Pd2RhSn4 in R-3m, rhombohedral was studied in r2SCAN, where its E_hull equals 61 meV atom⁻¹, its cohesive energy equals 4.21 eV/atom, its density of states at the Fermi level equals 0.34 per eV per atom, its bare Sommerfeld coefficient equals 5.53 mJ/(mol K²), its ρ_calc equals 8.99 g cm⁻³ and its formation energy with SOC equals -0.395 eV/atom. Within r2SCAN, rock-salt indium(III) phosphide (InP) is found to have a direction-averaged CLTE at 300 K of 17.44 ×10⁻⁶ K⁻¹, a heat-capacity-weighted average of the mode Grüneisen parameters at 300 K of 2.313, a constant-pressure heat capacity (Cp) at 300 K of 49.96 J/(mol K) and an entropy (298.15 K) of 74.36 J/(mol K). Experimentally, InP (F-43m) has a linear thermal expansion coefficient of 4.5 10⁻⁶/K (300 K), a Grüneisen parameter of 0.6 (high-temperature value, thermal expansion) and a standard entropy of 59.8 J/(mol K) (298.15 K, evaluated compilation). Experimentally, InP (zincblende, F-43m) has a heat capacity of 45.2 J/(mol K) (298 K). GaGeNb in Cmcm, orthorhombic was studied in r2SCAN, where its E_hull equals 13 meV atom⁻¹, its cohesive energy equals 4.74 eV/atom, its density of states at the Fermi level equals 0.24 per eV per atom, its bare Sommerfeld coefficient equals 1.71 mJ/(mol K²) and its ρ_calc equals 8.00 g cm⁻³. Within r2SCAN+U, MoO3Ra in P4/mmm, tetragonal is found to have an E_hull of 15 meV atom⁻¹, a density of states at the Fermi level of 0.15 per eV per atom, a bare Sommerfeld coefficient of 1.75 mJ/(mol K²), a ρ_calc of 8.75 g cm⁻³ and a formation energy with SOC of -2.516 eV/atom. Within r2SCAN, B2Rh5SiZn2 in P4/mbm, tetragonal is found to have an E_hull of 28 meV atom⁻¹, a cohesive energy of 5.28 eV/atom, a density of states at the Fermi level of 0.20 per eV per atom, a bare Sommerfeld coefficient of 4.8 mJ/(mol K²) and a ρ_calc of 9.57 g cm⁻³. BaAl(BO3)F2 in P-62c was studied in r2SCAN, where its constant-volume heat capacity at 50 K equals 28.0 J/(mol K), its constant-volume heat capacity at 100 K equals 62.4 J/(mol K), its constant-volume heat capacity at 200 K equals 109.6 J/(mol K), its constant-volume heat capacity at 298 K equals 137.6 J/(mol K), its constant-volume heat capacity at 600 K equals 175.2 J/(mol K) and its constant-volume heat capacity at 1000 K equals 188.8 J/(mol K). Within r2SCAN, Ag3CuF7 in Cm is found to have an E_hull of 47 meV atom⁻¹, a cohesive energy of 3.11 eV/atom, a density of states at the Fermi level of 0.17 per eV per atom, a bare Sommerfeld coefficient of 4.3 mJ/(mol K²) and a ρ_calc of 5.82 g cm⁻³. Within PET-OMAD-S (machine-learned potential), hafnium(IV) nitride (Hf3N4) in C2/m, monoclinic is found to have a lowest ω_opt(Γ) (< 0 if imaginary) of 91.86 cm-1, a direction-averaged CLTE at 300 K of 5.872 ×10⁻⁶ K⁻¹, a heat-capacity-weighted average of the mode Grüneisen parameters at 300 K of 1.459, a constant-pressure heat capacity (Cp) at 300 K of 132.93 J/(mol K) and an entropy (298.15 K) of 143.15 J/(mol K). Mg5Rh6Sb in Immm, orthorhombic was studied in r2SCAN, where its E_hull equals 0.0 meV atom⁻¹, its cohesive energy equals 4.25 eV/atom, its density of states at the Fermi level equals 0.30 per eV per atom, its bare Sommerfeld coefficient equals 8.6 mJ/(mol K²), its ρ_calc equals 7.95 g cm⁻³ and its formation energy with SOC equals -0.597 eV/atom. Within r2SCAN, double perovskite barium indium niobate (Ba2InNbO6) is found to have a phonon entropy S_ph(50 K) of 21 J/(mol K), a phonon entropy S_ph(100 K) of 73 J/(mol K), a phonon entropy S_ph(200 K) of 171 J/(mol K), a phonon entropy S_ph(298 K) of 248 J/(mol K), a phonon entropy S_ph(600 K) of 404 J/(mol K) and a phonon entropy S_ph(1000 K) of 527 J/(mol K). C4Fe5Y2 in Fmmm, orthorhombic was studied in r2SCAN, where its E_hull equals 200 meV atom⁻¹, its cohesive energy equals 5.66 eV/atom, its density of states at the Fermi level equals 0.49 per eV per atom, its bare Sommerfeld coefficient equals 12.6 mJ/(mol K²) and its ρ_calc equals 6.93 g cm⁻³. Within r2SCAN, Al2NbRh3 in P4/mmm, tetragonal is found to have an E_hull of 0.0 meV atom⁻¹, a cohesive energy of 5.95 eV/atom, a density of states at the Fermi level of 0.31 per eV per atom, a bare Sommerfeld coefficient of 4.44 mJ/(mol K²) and a ρ_calc of 9.00 g cm⁻³.